Simulation summary

With DFT-r2SCAN, we obtain for MgGaAlTe3Se [P1] (remark: signs depend on the cell's orientation) a second-harmonic coefficient (d14) of 41.8 pm/V, a second-harmonic coefficient (d13) of 8.92 pm/V, a second-harmonic coefficient (d31) of -8.47 pm/V, a second-harmonic coefficient (d32) of 7.00 pm/V, a second-harmonic coefficient (d22) of 6.96 pm/V and a second-harmonic coefficient (d11) of 6.24 pm/V. With DFT-r2SCAN, we obtain for Ag6Zn2Ga3 [R-3m] an interband ε2 (3 eV) of 4.5 and an interband ε2 (5 eV) of 3.5. Calculations on Hf3Pd2Si3 [Cmcm] with DFT-r2SCAN yield a volume of 16 Å³/atom. Calculations on Ba2NiPd3Sb4 [P-4m2] with DFT-r2SCAN yield a quadrupole coupling size (Ni) of 3.66 MHz and a highest NQR line (Ni) of 1.83 MHz. With DFT-PBEsol, we obtain for ε-indium(III) sulfide (-3% biaxial strain in the (11-20) plane) an energy relative to the unstrained cell of 14.32 meV/atom and a mean in-plane stress, positive in tension of -3.572 GPa. Calculations on Zr3Nb3N4 [R32] with PET-OMAD-S (machine-learned potential) yield an elastic constant C44 of 117.8 GPa, a Poisson's ratio (Hill average) of 0.269, a longitudinal speed of sound in a polycrystal of 6.905 km/s, a transverse speed of sound in a polycrystal of 3.881 km/s and an elastic Debye temperature of 545.8 K. Calculations on YPdAu2 [Fmmm] with DFT-r2SCAN yield a computed band gap with spin-orbit coupling of 0.00 eV. With DFT-HSE06, we obtain for MgSi [P21/m] a computed band gap of 0.0 eV. With DFT-r2SCAN, we obtain for FeCuP6 [C2/m] a resistivity times mean free path along worst axis of 55.0 ×10⁻¹⁶ Ω m². With DFT-r2SCAN, we obtain for MoCr5Ge2 [P-4m2] a states at the Fermi level of 0.70 per eV per atom. Calculations on manganese bromide [P-3m1] with r2SCAN+U+rVV10 yield a shear modulus of 12 GPa and a Young's modulus of 30 GPa. Calculations on SrRuTeO6 [P312] (-0.8% uniaxial strain along [0001]) with mBJ yield a net moment of 0.2 μB/atom. With HSE06+SOC, we obtain for holes in Ca2ZnO3 [Immm] a highest power factor over relaxation time (300 K) of 56 ×10¹⁰ W/(m K² s), a highest power factor over relaxation time (600 K) of 85 ×10¹⁰ W/(m K² s) and a highest power factor over relaxation time (900 K) of 92 ×10¹⁰ W/(m K² s). Calculations on electrons in Al4GeO8 [C2/m] with HSE06+SOC yield a Seebeck coefficient at 900 K (doping 1e+18 per cm³) of -526 μV/K, a Seebeck coefficient at 900 K (doping 1e+19 per cm³) of -329 μV/K and a Seebeck coefficient at 900 K (doping 1e+20 per cm³) of -149 μV/K. Calculations on the (11-20) surface of MgAl2O4 [P3m1] (ending in half a plane of AlO2 over MgAlO2, from the bulk band edges) with DFT-r2SCAN yield a surface electron affinity of 1.7 eV. Calculations on (C12H10O4N2)Cl2 [C2] with DFT-HSE06 yield a computed band gap of 3.7 eV. With r2SCAN+rVV10, we obtain for Sr3BiS4 [I4/mmm] a nearest neighbours (Bi–S) of 2.91 Å and a nearest neighbours (Sr–S) of 2.96 Å. With DFT-PBEsol, we obtain for EuOs2P2 [I4/mmm] a current weighted mean free path at 300 K of 10 nm and a currents spin polarisation towards the majority of 45 %. With r2SCAN+U, we obtain for Mg4Mo3O12 [Pnma] a bulk modulus of 99 GPa. With DFT-r2SCAN, we obtain for Ba3Ir2O9 [R-3c] (at 300 K) a frequency below which heat is carried (50%) of 45 cm-1 and a frequency below which heat is carried (90%) of 141 cm-1. Calculations on Cu5AgAu2 [Pbam] with DFT-r2SCAN yield a states at Fermi level with spin-orbit coupling of 0.28 per eV per atom. Calculations on LaNbO4 [I41/a] with r2SCAN+rVV10+SOC yield a computed band gap of 4.8 eV. When LaNbO4 (monoclinic fergusonite, C2/c) is measured, the band gap is 4.35 eV (powder, UV-vis diffuse reflectance). Calculations on anatase (titanium dioxide) with DFT-r2SCAN yield a quadrupole coupling size (O) of 1.18 MHz and a highest NQR line (O) of 0.338 MHz. Calculations on Ag4AlSn [P4/mmm] with DFT-r2SCAN yield a plasma frequency of 6.13 eV, a rms Fermi velocity of 11.2 ×10⁵ m/s, a resistivity times mean free path of 15.6 ×10⁻¹⁶ Ω m², a lowest plasma frequency of 4.92 eV, a highest plasma frequency of 6.65 eV and a resistivity times mean free path along best axis of 13.5 ×10⁻¹⁶ Ω m². With SevenNet-l3i5 (machine-learned potential), we obtain for In2GaAl3Sb6 [P31m] a lowest optical phonon at the zone centre (negative if imaginary) of 41.02 cm⁻¹. Calculations on TlSr11Te12O48 [P2] with DFT-r2SCAN yield a computed band gap of 0.6 eV. With r2SCAN+rVV10, we obtain for Ti3Al(0001) [P63/mmc] on CaF2(111) [Fm-3m] a shortest distance across of 2.09 Å and an interface dipole of 1.69 eV. Calculations on FrBa2F5 [I4/mmm] with DFT-r2SCAN yield an energy of formation of -3.7 eV/atom. With r2SCAN+U, we obtain for Y5W4Mo2O26 [P-1] a bulk modulus of 59 GPa. Calculations on SrAlTaO5 [C2/c] (at 300 K) with DFT-r2SCAN yield a lattice thermal conductivity of 4.5 W/(m K), an isotopically pure lattice thermal conductivity of 4.5 W/(m K), a lattice thermal conductivity in 100 nm grains of 3.2 W/(m K), a lattice thermal diffusivity of 1.9 mm²/s, an isochoric heat capacity of 2.30 MJ/(m³ K) and a heat capacity weighted anharmonic linewidth percent of frequency of 2.3. With BLYP, we obtain for yttrium pyrosilicate [Fd-3m] a mean electron mass of 0.38 m_e. With DFT-HSE06, we obtain for MgAlVS4 [Imma] a computed least direct gap of 1.69 eV.